Simulation summary

formula; symmetry; system; theory; remark; result; experiment
Ir3Si4; No. 62; -; r2SCAN; -; "mean on site force constant (Ir) 267 N/m; mean on site force constant (Si) 210 N/m"; -
Ti4ZnGaN2; P-6m2; -; r2SCAN; -; "quadrupole coupling size (Ga) 61.6 MHz; highest NQR line (Ga) 30.8 MHz; field gradient Vzz (N) 0.07 ×10²¹ V/m²; field gradient's asymmetry (N) 0.00; quadrupole coupling size (N) 0.035 MHz; highest NQR line (N) 0.026 MHz"; -
AuBi8O48Sc7Sr16; No. 2; -; r²SCANh; -; "calculated band gap with spin-orbit coupling 1.41 eV; density 6.57 g/cm³; energy above competing phases 24 meV/atom"; -
CuHg7; No. 65; -; r2SCAN; -; volume 22.9 Å³/atom; -
AlSb3Sr3 (100) surface; No. 64; -; r2SCAN; -; surface energy 0.39 J/m2; -
Ir9ScTi2; No. 123; -; r2SCAN; -; formation energy -0.74 eV/atom; -
NS4Se3Y8; No. 166; -; r2SCAN; -; states at the Fermi level 0.35 per eV per atom; -
hexagonal tungsten carbide; -; -; PET-MAD-S 1.6 (machine-learned potential); -; lowest optical phonon at the zone centre (negative if imaginary) 566.6 cm⁻¹; -
F6TaTl; No. 225; -; LDA (VWN); -; calculated smallest direct gap 5.202 eV; -
ordered Cd0.25Zn0.75O; No. 4; -; HSE06; -; "calculated least direct gap 2.00 eV; calculated band gap with spin-orbit coupling 1.99 eV"; Cd0.25Zn0.75O (alloy, P63mc): band gap = 2.46 eV (film, near-band-edge luminescence)
Br2ClSc2; No. 12; -; r²SCAN+rVV10; -; "hole mass (at 18° from [101]) 5.2 m_e; hole mass (along b) 5.5 m_e; hole mass (at 8° from [10−1]) 7.0 m_e"; -
PdSiTe; No. 29; -; r2SCAN; -; longest distance from Te to its first shell of neighbours 2.805 Å; -
TaNb6Au; Amm2; -; r2SCAN; -; states at Fermi level with spin-orbit coupling 0.79 per eV per atom; -
Cs2SbTl3; No. 15; -; HSE06; -; calculated band gap 0.00 eV; -
InLaO (100) surface; No. 129; 8.1 Å film; GAM; doubtful: it includes the strain energy of another functional's geometry; surface energy 0.60 J/m2; -
Ni4O(PO4)2; P21/c; -; r²SCAN+U; -; formation energy -1.86 eV/atom; -
Rh (111)/SrMg2N2 (10-11) interface, fit 3; -; -; r²SCAN+rVV10; this method failed a lab check: work of separation; work of separation 1.58 J/m²; -
Al4BaO8Pb; No. 44; -; r2SCAN; -; "nearest neighbours (Al–O) 1.75 Å; nearest neighbours (Pb–O) 2.52 Å; nearest neighbours (Ba–O) 2.81 Å"; -
BrCl2OTa; No. 12; -; r²SCAN+rVV10 shifted to the HSE06 gap; -; "refractive index at long wavelengths 2.10; electronic permittivity 4.41; refractive index at 589 nm 2.20; birefringence at long wavelengths 0.134; birefringence at 589 nm 0.179; Abbe number 15"; -
Na2UTe2O10; C2/m; (100) surface, ending in Na over O, from the bulk band edges; HSE06; -; surface ionization energy 6.39 eV; -
C6H12S2; No. 2; at 0.5 GPa; evGW0@r²SCAN; -; calculated band gap 5.19 eV; -
CoGeTa; No. 216; -; HSE06; -; calculated band gap 1.76 eV; -
Cs3Np3S8Sn; No. 166; -; r²SCAN+rVV10; -; formation energy -1.64 eV/atom; -
Mn2NiZr3; No. 123; -; r2SCAN; -; "shear modulus 47.4 GPa; Young's modulus 123 GPa; Poisson ratio 0.29; density 6.80 g/cm³; hydrostatic bulk modulus 98.3 GPa; universal anisotropy index 0.44"; -
Dy3GaS6; No. 36; -; r2SCAN; -; "mean on site force constant (Dy) 133 N/m; mean on site force constant (Ga) 182 N/m; mean on site force constant (S) 124 N/m"; -
TiB (001)/AcOBr (001) interface; -; -; r²SCAN+rVV10; -; "shortest distance across 2.69 Å; interface dipole 0.54 eV"; -
AgCuInF6; C2/c; -; r²SCAN+U; -; "electrons per atom (filled shells, Ag 4d) 9.9; band centre from the valence band top (filled shells, Ag 4d) -0.73 eV; electrons per atom (filled shells, Cu 3d) 9.1; band centre from the valence band top (filled shells, Cu 3d) -4.24 eV; electrons per atom (filled shells, In 5s) 0.4; band centre from the valence band top (filled shells, In 5s) -6.72 eV"; -
Sc2Al; P63/mmc; -; revPBE; -; volume 21.8 Å³/atom; -
Cs6Au3H2Cl; C2/m; -; r²SCAN+rVV10; -; "electrons per atom (filled shells, Cs 5p) 6.0; band centre from the valence band top (filled shells, Cs 5p) -8.12 eV; electrons per atom (filled shells, Au 5d) 10; band centre from the valence band top (filled shells, Au 5d) -1.84 eV; electrons per atom (filled shells, H 1s) 1.6; band centre from the valence band top (filled shells, H 1s) -0.24 eV"; -
Lu2Ti2O7 (lutetium titanate); No. 4; -; r2SCAN; -; "strongest infrared line 258 cm-1; strongest infrared line's intensity 1563 km/mol; total infrared intensity 14602 km/mol; highest polar longitudinal frequency 854 cm-1"; -
OSc3Y; No. 221; at 0.5 GPa; PBEsol; -; lowest optical phonon at the zone centre (negative if imaginary) 179.8 cm⁻¹; -
alpha-strontium metasilicate; No. 15; V_Sr defect, site 4c at 0.25 0.25 0; r²SCAN with HSE06 band edges; further charges may be stable; emission width at 300 K (electron capture at charge -1) 0.81 eV; -